DFT results

Crystal & Space group & observed & Functional & Result \\
\hline
Ga₇Ba & C2/m & - & DFT-r2SCAN & distance to the convex hull 107 meV per atom; cohesive energy E_c 2.95 eV/atom; DOS(E_F) 0.25 per eV per atom; band-structure Sommerfeld coefficient γ_band 4.72 mJ/(mol K²); mass density 5.97 g/cm³ \\
La11Ru12C18 & I-43m & - & DFT-r2SCAN & distance to the convex hull 0.0 meV per atom; cohesive energy E_c 6.56 eV/atom; DOS(E_F) 0.46 per eV per atom; band-structure Sommerfeld coefficient γ_band 44.7 mJ/(mol K²); mass density 7.43 g/cm³ \\
Zn₄Pd₅Ca₂ & Fmmm & - & DFT-r2SCAN & distance to the convex hull 65 meV per atom; cohesive energy E_c 3.36 eV/atom; DOS(E_F) 0.36 per eV per atom; band-structure Sommerfeld coefficient γ_band 9.5 mJ/(mol K²); mass density 7.09 g/cm³ \\
VCaOSe₂ & C2/m & - & DFT-r2SCAN & distance to the convex hull 98 meV per atom; cohesive energy E_c 4.82 eV/atom; DOS(E_F) 0.14 per eV per atom; band-structure Sommerfeld coefficient γ_band 1.60 mJ/(mol K²); mass density 4.83 g/cm³ \\
Ga₂Au₄Na & P2₁/c & - & DFT-r2SCAN & distance to the convex hull 0.0 meV per atom; cohesive energy E_c 3.22 eV/atom; DOS(E_F) 0.20 per eV per atom; band-structure Sommerfeld coefficient γ_band 3.36 mJ/(mol K²); mass density 12.31 g/cm³; formation energy with SOC -0.305 eV/atom \\
SnLaSr & P6₃/mmc & - & DFT-r2SCAN & distance to the convex hull 94 meV per atom; cohesive energy E_c 3.65 eV/atom; DOS(E_F) 0.77 per eV per atom; band-structure Sommerfeld coefficient γ_band 5.43 mJ/(mol K²); mass density 5.67 g/cm³; formation energy with SOC -0.654 eV/atom \\
EuYbCd2Sn2 & P3m1 & - & DFT-r2SCAN & distance to the convex hull 2 meV per atom; cohesive energy E_c 2.75 eV/atom; DOS(E_F) 0.24 per eV per atom; band-structure Sommerfeld coefficient γ_band 3.36 mJ/(mol K²); mass density 8.16 g/cm³; formation energy with SOC -0.606 eV/atom \\
Al₂Ga₅Zn₄ & C2/m & - & DFT-r2SCAN & distance to the convex hull 100 meV per atom; cohesive energy E_c 2.38 eV/atom; DOS(E_F) 0.34 per eV per atom; band-structure Sommerfeld coefficient γ_band 8.8 mJ/(mol K²); mass density 5.88 g/cm³ \\
PdLaGe & I4₁md & - & DFT-r2SCAN & distance to the convex hull 7 meV per atom; cohesive energy E_c 4.98 eV/atom; DOS(E_F) 0.55 per eV per atom; band-structure Sommerfeld coefficient γ_band 3.90 mJ/(mol K²); mass density 7.60 g/cm³ \\
Sn₃Te₄ & C2/m & - & r2SCAN+rVV10 & distance to the convex hull 0.0 meV per atom; cohesive energy E_c 3.17 eV/atom; DOS(E_F) 0.47 per eV per atom; band-structure Sommerfeld coefficient γ_band 7.84 mJ/(mol K²); mass density 6.47 g/cm³; formation energy with SOC -0.248 eV/atom \\
Nb₉Te₂S₃ & P2₁/m & - & DFT-r2SCAN & distance to the convex hull 2 meV per atom; cohesive energy E_c 5.76 eV/atom; DOS(E_F) 0.49 per eV per atom; band-structure Sommerfeld coefficient γ_band 16.0 mJ/(mol K²); mass density 7.33 g/cm³; formation energy with SOC -0.662 eV/atom \\
Y2Au4InGa3 & P-4m2 & - & DFT-r2SCAN & distance to the convex hull 29 meV per atom; cohesive energy E_c 3.93 eV/atom; DOS(E_F) 0.43 per eV per atom; band-structure Sommerfeld coefficient γ_band 10.2 mJ/(mol K²); mass density 10.52 g/cm³; formation energy with SOC -0.670 eV/atom \\
PdMn₃Nb₂ & Ama2 & - & DFT-r2SCAN & distance to the convex hull 99 meV per atom; cohesive energy E_c 4.54 eV/atom; DOS(E_F) 1.00 per eV per atom; band-structure Sommerfeld coefficient γ_band 14.10 mJ/(mol K²); mass density 8.27 g/cm³ \\
Pt₅Rh₂Co & Fmmm & - & DFT-r2SCAN & distance to the convex hull 23 meV per atom; cohesive energy E_c 5.56 eV/atom; DOS(E_F) 1.03 per eV per atom; band-structure Sommerfeld coefficient γ_band 19.36 mJ/(mol K²); mass density 17.63 g/cm³; formation energy with SOC -0.055 eV/atom \\
PdNbTi₂ & P4/mmm & - & DFT-r2SCAN & distance to the convex hull 59 meV per atom; cohesive energy E_c 5.26 eV/atom; DOS(E_F) 0.97 per eV per atom; band-structure Sommerfeld coefficient γ_band 9.12 mJ/(mol K²); mass density 7.57 g/cm³ \\
In₄Pd₂Sc₃ & P6̄ & - & DFT-r2SCAN & distance to the convex hull 0.0 meV per atom; cohesive energy E_c 4.04 eV/atom; DOS(E_F) 0.26 per eV per atom; band-structure Sommerfeld coefficient γ_band 5.58 mJ/(mol K²); mass density 7.30 g/cm³ \\
CrPd3Au12 & P4/mmm & - & DFT-r2SCAN & distance to the convex hull 10 meV per atom; cohesive energy E_c 3.64 eV/atom; DOS(E_F) 0.36 per eV per atom; band-structure Sommerfeld coefficient γ_band 13.8 mJ/(mol K²); mass density 16.8 g/cm³; formation energy with SOC -0.092 eV/atom \\
Y3Rh2Cu & P-3m1 & - & DFT-r2SCAN & distance to the convex hull 17 meV per atom; cohesive energy E_c 5.19 eV/atom; DOS(E_F) 0.47 per eV per atom; band-structure Sommerfeld coefficient γ_band 6.60 mJ/(mol K²); mass density 7.35 g/cm³ \\
Al₄Rh₅Mg & P4/mmm & - & DFT-r2SCAN & distance to the convex hull 13 meV per atom; cohesive energy E_c 5.41 eV/atom; DOS(E_F) 0.15 per eV per atom; band-structure Sommerfeld coefficient γ_band 3.6 mJ/(mol K²); mass density 7.97 g/cm³ \\
LaZn2 & P-62m & - & DFT-r2SCAN & distance to the convex hull 64 meV per atom; cohesive energy E_c 2.63 eV/atom; DOS(E_F) 0.58 per eV per atom; band-structure Sommerfeld coefficient γ_band 4.11 mJ/(mol K²); mass density 6.79 g/cm³ \\
Y6RhAs2 & P-62m & - & r2SCAN+rVV10 & distance to the convex hull 86 meV per atom; cohesive energy E_c 5.17 eV/atom; DOS(E_F) 0.40 per eV per atom; band-structure Sommerfeld coefficient γ_band 8.46 mJ/(mol K²); mass density 5.85 g/cm³ \\
Ga₅Ag₅Sr₂ & Pmmm & - & DFT-r2SCAN & distance to the convex hull 51 meV per atom; cohesive energy E_c 2.96 eV/atom; DOS(E_F) 0.35 per eV per atom; band-structure Sommerfeld coefficient γ_band 9.8 mJ/(mol K²); mass density 7.25 g/cm³ \\
Pd₂BaAs₂ & P4/nmm & Pd2BaAs2 (P4/mmm): Sommerfeld coefficient = 4.79 mJ/(mol K²) (from 0.45 to 5 K, from the heat capacity, on a single crystal) & DFT-r2SCAN & distance to the convex hull 16 meV per atom; cohesive energy E_c 4.03 eV/atom; DOS(E_F) 0.56 per eV per atom; band-structure Sommerfeld coefficient γ_band 6.65 mJ/(mol K²); mass density 7.85 g/cm³ \\
SnZn₄Ag & F4̄3m & - & DFT-r2SCAN & distance to the convex hull 142 meV per atom; cohesive energy E_c 1.89 eV/atom; DOS(E_F) 0.28 per eV per atom; band-structure Sommerfeld coefficient γ_band 3.90 mJ/(mol K²); mass density 7.99 g/cm³; formation energy with SOC 0.115 eV/atom \\
CoRhSe4 & P21/c & - & DFT-r2SCAN & distance to the convex hull 7 meV per atom; cohesive energy E_c 3.80 eV/atom; DOS(E_F) 0.24 per eV per atom; band-structure Sommerfeld coefficient γ_band 3.42 mJ/(mol K²); mass density 7.39 g/cm³ \\
Zn₅Cu₄Si & C2/m & - & DFT-r2SCAN & distance to the convex hull 89 meV per atom; cohesive energy E_c 2.78 eV/atom; DOS(E_F) 0.26 per eV per atom; band-structure Sommerfeld coefficient γ_band 6.2 mJ/(mol K²); mass density 7.49 g/cm³ \\
Ca2TiIr3 & P63/mmc & - & DFT-r2SCAN & distance to the convex hull 0.0 meV per atom; cohesive energy E_c 5.70 eV/atom; DOS(E_F) 0.78 per eV per atom; band-structure Sommerfeld coefficient γ_band 11.04 mJ/(mol K²); mass density 10.79 g/cm³; formation energy with SOC -0.655 eV/atom \\
RhSr₂P & R3m & - & r2SCAN+rVV10 & distance to the convex hull 72 meV per atom; cohesive energy E_c 4.14 eV/atom; DOS(E_F) 0.78 per eV per atom; band-structure Sommerfeld coefficient γ_band 7.40 mJ/(mol K²); mass density 4.26 g/cm³ \\
Co₉YSi₂ & I4₁/amd & - & DFT-r2SCAN & distance to the convex hull 96 meV per atom; cohesive energy E_c 4.89 eV/atom; DOS(E_F) 0.70 per eV per atom; band-structure Sommerfeld coefficient γ_band 19.8 mJ/(mol K²); mass density 7.65 g/cm³ \\
Zr4Ru3Rh & Pmmm & - & DFT-r2SCAN & distance to the convex hull 25 meV per atom; cohesive energy E_c 6.62 eV/atom; DOS(E_F) 0.51 per eV per atom; band-structure Sommerfeld coefficient γ_band 9.60 mJ/(mol K²); mass density 9.20 g/cm³ \\
AlPdSr₂O₆ & I4/m & - & DFT-r2SCAN & distance to the convex hull 65 meV per atom; cohesive energy E_c 5.06 eV/atom; DOS(E_F) 0.48 per eV per atom; band-structure Sommerfeld coefficient γ_band 11.4 mJ/(mol K²); mass density 5.85 g/cm³ \\
RuBi₆O₁₂ & P1̄ & - & DFT-r2SCAN & distance to the convex hull 25 meV per atom; cohesive energy E_c 4.06 eV/atom; DOS(E_F) 0.17 per eV per atom; band-structure Sommerfeld coefficient γ_band 7.6 mJ/(mol K²); mass density 9.02 g/cm³; formation energy with SOC -1.067 eV/atom \\